{"compound": "RbCmW₂O₈", "space_group": "#15", "method": "r2SCAN", "zz component of the Rb electric-field-gradient tensor in its principal axis system [×10²¹ V/m²]": 1.74, "asymmetry parameter η of the Rb EFG tensor": 0.62, "magnitude of the Rb quadrupole coupling constant [MHz]": 5.63, "highest nuclear quadrupole resonance frequency of rubidium [MHz]": 2.99, "zz component of the W electric-field-gradient tensor in its principal axis system [×10²¹ V/m²]": 31.0, "asymmetry parameter η of the W EFG tensor": 0.73}
{"compound": "a-Ta₂O₅–TiO₂–SiO₂–Nb₂O₅ (23.8 mol% Ta₂O₅, 37.1 mol% TiO₂, 30.5 mol% SiO₂, 8.6 mol% Nb₂O₅)", "method": "r2SCAN", "remark": "a learned potential made the glass", "static dielectric constant ε0": 14.954}
{"compound": "BrCl₂KMn", "space_group": "#123", "method": "r2SCAN+U+rVV10", "calculated bandgap [eV]": 4.40}
{"compound": "Bi₂Nb₂O₉Pb", "space_group": "#36", "system": "at 300 kelvin", "method": "r2SCAN", "frequency at which the normalised accumulated lattice thermal conductivity for 100 nm crystallites reaches 50% [cm-1]": 128, "frequency at which the normalised accumulated lattice thermal conductivity for 100 nm crystallites reaches 90% [cm-1]": 525}
{"compound": "AsS2", "space_group": "P21", "system": "holes", "method": "HSE06 + spin-orbit coupling", "absolute Seebeck coefficient S(T = 600 K) at doping level N = 1e+18 cm⁻³ [uV/K]": 617, "absolute Seebeck coefficient S(T = 600 K) at doping level N = 1e+19 cm⁻³ [uV/K]": 419, "absolute Seebeck coefficient S(T = 600 K) at doping level N = 1e+20 cm⁻³ [uV/K]": 229, "absolute Seebeck coefficient S(T = 600 K) at doping level N = 1e+21 cm⁻³ [uV/K]": 80}
{"compound": "LiScSn", "space_group": "#216", "system": "temperature: 300, grain: 50, mass of: Li, mass: 14.0", "method": "Boltzmann equation in PET-MAD, on a structure that the potential relaxed and DFT didn't, with Li's mass set to 14", "direction-averaged lattice thermal conductivity κ_lat at 300 K from the phonon BTE with a machine learning potential and one element's atomic mass altered [W/m·K]": 7.96, "maximum directional κ_lat at T = 300 K from the phonon BTE with an ML potential and an artificial mass for one element [W/m·K]": 7.96, "lattice thermal conductivity along the least conductive direction at 300 K (BTE, machine-learned potential, atomic mass of one element changed) [W/m·K]": 7.96, "κ_lat anisotropy (max/min) at 300 K from the phonon BTE using an ML potential, with mass substitution on one element": 1.00, "directionally averaged lattice thermal conductivity of the isotopically pure crystal at 300 K from the Boltzmann transport equation using a machine-learned interatomic potential, with a modified mass for one element [W/m·K]": 8.33, "mean relative phonon linewidth at 300 K (BTE, machine-learning potential, one element's mass changed) [%]": 1.21}
{"compound": "C₂O₆V", "space_group": "#122", "method": "r2SCAN+U", "electron DOS effective mass [m_0]": 1.2, "effective density of states for electrons at T = 300 K [per cm³]": 3.3e+19, "ΔE to next CB (same spin) [eV]": 0.41, "hole mass [m_0]": 19, "density-of-states mass md* for holes [m_0]": 16, "NV (300 K) [per cm³]": 1.5e+21}
{"compound": "GeInRh₂", "space_group": "#59", "method": "r2SCAN", "absorptive part of the interband relative permittivity at 3 eV": 11, "absorptive part of the interband relative permittivity at 5 eV": 10}
{"compound": "Er₃NdS₆", "space_group": "#11", "system": "Mg_Er, reduced coordinates (0.16, 0.25, 0.59), position 2e", "method": "HSE06", "remark": "4f levels left out", "charge-state transition level (+1/-1) referenced to the VBM [eV]": 0.25, "charge-state transition level (+1/-1) under the CBM [eV]": 1.55}
{"compound": "B₄Mo₃Nb₃", "space_group": "#38", "method": "r2SCAN", "remark": "metallic, and in good metals electrons carry most of the heat", "K/μ": 1.45, "longitudinal acoustic velocity [km s⁻¹]": 8.02, "shear wave velocity [km s⁻¹]": 4.80, "average sound speed v_avg [km s⁻¹]": 5.32, "Debye temperature θD [K]": 691, "κph,min [W/m·K]": 1.9}
{"compound": "FeLa₂Te₄", "space_group": "#71", "method": "r2SCAN+rVV10", "maximum local moment m_max [Bohr magnetons]": 2.88, "magnitude of the spin polarization at the Fermi level [%]": 26}
{"compound": "PbSc₄Te₃", "space_group": "#221", "method": "MACE-MPA-0 (machine-learned potential)", "atomic volume [Å³/atom]": 25.8}
{"compound": "KSrCoH6", "space_group": "F-43m", "system": "interstitial K", "method": "r2SCAN with HSE06 band edges", "charge-state transition level (+1/0) referenced to the VBM [eV]": 4.17, "charge-state transition level (+1/0) under the CBM [eV]": 0.20}
{"compound": "BaMg₂Sb₂", "space_group": "#164", "system": "Ni_Mg", "method": "r2SCAN+rVV10 with HSE06 band edges", "zero-phonon line for hole capture in charge state -1 [eV]": 0.81, "lattice relaxation energy for hole capture by the -1 charge state [eV]": 0.15, "emission peak energy for radiative hole capture in charge state -1 [eV]": 0.67, "spectral width of the emission at T = 300 K (h⁺ capture, initial q = -1) [eV]": 0.20}
{"compound": "PPd₆Y₂", "space_group": "#225", "method": "r2SCAN", "remark": "elastically unstable", "density [g/cm^3]": 8.93}
{"compound": "Nb₅Pd", "space_group": "#65", "method": "r2SCAN", "⟨q_Bader⟩(Nb) [e]": 0.25, "⟨q_Bader⟩(Pd) [e]": -1.27}
{"compound": "BaCoN₃", "space_group": "#63", "method": "r2SCAN", "zz component of the Ba electric-field-gradient tensor in its principal axis system [×10²¹ V/m²]": -0.90, "asymmetry parameter η of the Ba EFG tensor": 0.43, "magnitude of the Ba quadrupole coupling constant [MHz]": 5.12, "highest nuclear quadrupole resonance frequency of barium [MHz]": 2.64, "zz component of the Co electric-field-gradient tensor in its principal axis system [×10²¹ V/m²]": -2.05, "asymmetry parameter η of the Co EFG tensor": 0.08}
{"compound": "Au₂Ba₄Pd", "space_group": "#12", "method": "r2SCAN", "(ρλ)_max (worst transport axis) [×10⁻¹⁶ Ω m²]": 47.9}
{"compound": "LaScZn₄", "space_group": "#191", "method": "r2SCAN", "L* value": 76, "colour parameter a*": 0.00, "colour coordinate b*": -3, "CIELAB chroma": 3}
{"compound": "orthorhombic AgAlO₂", "system": "applied [001]–[010] shear of +1.2%", "observed": "unstrained AgAlO2 (3-layer polytype, R-3m): highest zone-centre phonon 711 cm⁻¹ (powder, Raman)", "method": "PBEsol", "remark": "without LO-TO splitting", "highest optical phonon frequency at Γ [cm-1]": 844}
{"compound": "SrAgZn3", "space_group": "Cmcm", "method": "r2SCAN", "⟨q_Bader⟩(Sr) [e]": 1.40, "⟨q_Bader⟩(Ag) [e]": -0.70, "⟨q_Bader⟩(Zn) [e]": -0.23}
{"compound": "Ba₃O₁₂SrW₂Zn₂", "space_group": "#160", "system": "La_Ba, at (0, 0, 0.5), Wyckoff 3a", "method": "r2SCAN with HSE06 band edges", "remark": "further charges may be stable", "zero-phonon line for hole capture in charge state 0 [eV]": 3.83, "lattice relaxation energy for hole capture by the 0 charge state [eV]": 0.95, "average phonon energy for hole capture in charge state 0 [meV]": 74, "lower-bound estimate of the Huang–Rhys parameter S for hole trapping in charge state 0": 12.8, "classical barrier height Eb for nonradiative h⁺ capture at q = 0 [eV]": 2.19, "emission peak energy for radiative hole capture in charge state 0 [eV]": 2.88}
{"compound": "Cs2AgFe3F12", "space_group": "P-1", "method": "r2SCAN+U", "atomic volume [Å³/atom]": 16.5}
{"compound": "AgCuF₆Rb₂", "space_group": "#225", "method": "r2SCAN", "distance between the nearest copper and fluorine atoms [Å]": 1.93, "distance between the nearest silver and fluorine atoms [Å]": 2.30, "distance between the nearest rubidium and fluorine atoms [Å]": 3.00}